Computed values

Task: estimate the r²SCAN result for SiO$_2$ (P2$_1$/c).
Answer: Pugh's ductility index (B/G) 0.61, P-wave velocity V$_P$ 4.26 km/s, transverse sound velocity 3.06 km/s, mean sound speed 3.31 km/s, θ$_{Debye}$ 406 K and minimum lattice thermal conductivity 0.98 W m⁻¹ K⁻¹
Measurements on SiO2 (C2/c) find a mean speed of sound of 5.042 km/s (measured elastic constants). Measurements on SiO2 (amorphous) find a longitudinal speed of sound of 5.9 km/s. Measurements on SiO2 (amorphous, fused quartz) find a transverse speed of sound of 3764 m/s. Measurements on SiO2 (low quartz, P3121) find a Debye temperature of 574 K (from elastic constants, from averaged shear and compressional velocities).

Q: What does r2SCAN+U+rVV10 give for CrOF (Cmcm)?
A: The m$_e$* along a is 0.58 m₀, the electron effective mass m$_e$* along the c direction is 6.7 m₀ and the electron effective mass along b is 17 m₀.